GaAgSTe (I212121); r²SCAN; calculated Eg^dir: 1.092 eV
HgMg3Se4 (P-43m), on the lattice of Mg3HgS4; SCAN0; calculated Eg^dir: 3.559 eV
rock-salt MgSe (Fm-3m), at 2 GPa; B3PW91; calculated Eg^dir: 4.138 eV; vs experimental value: MgSe (zincblende, F-43m) at ambient pressure: band gap = 4.0 eV
Bi2OS2 (Ibam), +3% shear strain between [100] and [001]; rev-vdW-DF2; calculated Eg^dir: 1.517 eV; vs experimental value: Bi2OS2 (P4/nmm): optical gap = 0.99 eV (from a Tauc plot that assumes a direct transition, at an unstated temperature, by diffuse reflectance, on a powder)
strontium orthogermanate (Sr2GeO4) (I4/mmm), +1.5% biaxial strain in the (001) plane; HSE; calculated Eg^dir: 4.833 eV
SnCa4GeSe6 (C2/m); LDA; calculated Eg^dir: 1.407 eV
In2Cu2Te3S (C2), +2.4% uniaxial strain along [001]; HSEsol; calculated Eg^dir: 0.907 eV
uranyl metaborate (UB2O6) (C2/c); HSE06+D3(BJ); calculated Eg^dir: 4.786 eV
Al2PAs (P-4m2), +2.4% uniaxial strain along [001], other dimensions held; r2SCANh; calculated Eg^dir: 2.357 eV
sodium tetrachlorozincate (Na2ZnCl4) (Cmmm); LAK; calculated Eg^dir: 4.978 eV
Zn2OCl2 (P-3m1); HSE06+D3; calculated Eg^dir: 3.371 eV
ZnMg2PbSe4 (Pm); GW (G₀W₀@r2SCAN); calculated Eg^dir: 2.712 eV
Al3GaAs4 (P3m1); RS-DDH; calculated Eg^dir: 1.849 eV; vs experimental value: Ga0.25Al0.75As (alloy, F-43m): smallest direct gap = 2.42 eV (300 K, Schottky barrier photoresponse)
C5H5Br5 (P21/c); SCAN; calculated Eg^dir: 4.018 eV
barium trisulfide (BaS3) (P-421m); HSE; calculated Eg^dir: 2.531 eV; vs experimental value: BaS3 (P-421m): optical gap = 2.6 eV (give or take 0.1, at room temperature, from a Tauc plot of transmittance, on a polycrystalline film)
Ga2Zn3Se6 (R3), -1% biaxial strain in the (10-10) plane; r²SCAN; calculated Eg^dir: 1.719 eV